Calculated properties

formula  symmetry  system  functional  remark  atomic volume [Å³/atom]  expt.
La4CoAg2  C2/m, no. 12  at 6 GPa  PET-MAD-S 1.6 (machine-learned potential)  doubtful: it relaxed to a cell whose proportions differ from the given one's by over 8%  24.0  -
gamma′-TaCo3  -  +0.8% equibiaxial strain in (111)  LAK  -  12.4  unstrained TaCo3 (Pm-3m): volume = 12.36 Å³/atom (diffraction)
Ca3LaGa2  Pmc2_1, no. 26  -  r2SCAN  -  29.6  -
K3PbCu2F9  P-3m1, no. 164  -  r2SCAN  -  15.4  -
Au6TaNbS8  P-4m2, no. 115  -  r2SCAN+D3(BJ)  -  25.3  -
Sc2AlSiSe4  P-3m1, no. 164  -  HSE06  -  27.4  -
CsCmMo2O8  Pccm, no. 49  -  r2SCAN  -  16.8  -
HfZn  P4/mmm  -  HSE06  -  18.0  -
LiCa2La3Co3Cu3  C2  -  r2SCAN  -  21.6  -
Mg2Hg2Te3Se  Pm  -  PET-OMAD-S (machine-learned potential)  -  32.1  -
MgZrIrMn  F-43m, no. 216  -  PET-OMat-S (machine-learned potential)  -  16.8  -
YMnFeGe2  I-4m2  -0.75% biaxial strain in the (001) plane  LDA  -  15.2  -
PdCu4Ge  C2/m, no. 12  -  r2SCAN  -  12.7  -
BiFeO3 (bismuth iron oxide)  R-3c, no. 167  -  r2SCAN+U  -  12.0  BiFeO3 (R3c): volume = 12.47 Å³/atom (295 K, diffraction)
wollastonite (monocalcium silicate)  P-1, no. 2  -  HSE06  -  13.3  volume = 13.23 Å³/atom (diffraction)
Ba2Pd6BiSb  C2/m, no. 12  -  r2SCAN+rVV10  -  24.1  -
Ir2Sn2SeS  Pc, no. 7  +1.2% equibiaxial strain in (010)  HSE06  -  19.7  -
CaPtGa  Pnma  -  r2SCAN  -  19.8  volume = 20.14 Å³/atom (diffraction)
CsYCdSe3  Cmcm, no. 63  -  r2SCAN+rVV10  -  31.1  volume = 30.91 Å³/atom (153 K, diffraction)
Pd3Au  I4/mmm, no. 139  -1.5% equibiaxial strain in (100)  PBEsol  -  15.0  -
Cr2TeSe2  Immm, no. 71  -  r2SCAN  -  23.1  -
BaNi2Si2  C2/m, no. 12  -  optB86b-vdW  -  19.4  BaNi2Si2 (Cmcm): volume = 19.70 Å³/atom (diffraction)
ScHfCo4  F-43m  no spin  r2SCAN  -  13.0  -
HgInPSe  R3m, no. 160  -  r2SCAN+rVV10  -  27.0  -
V3CSb  Cmcm, no. 63  -  r2SCAN  -  13.7  -
CdZn3Te4  P-43m  -  HSE06  -  30.5  -
BaIrO2  Cmcm, no. 63  -  PBEsol  -  16.8  -
Ba4ZnAl  P4/mmm, no. 123  -  PET-OMat-S (machine-learned potential)  -  44.3  -
C5H4O4  Cmcm, no. 63  -  r2SCAN+rVV10  -  9.8  volume = 10.39 Å³/atom (150 K, diffraction)
4H-zinc(II) sulfide  -  -  HSE06  -  20.0  volume = 19.81 Å³/atom (4-layer polytype, diffraction)
Ti3PoCl7  P3m1  -  r2SCAN+U+rVV10  -  26.4  -
TaW3N  P4/nmm  -  r2SCAN  -  13.8  -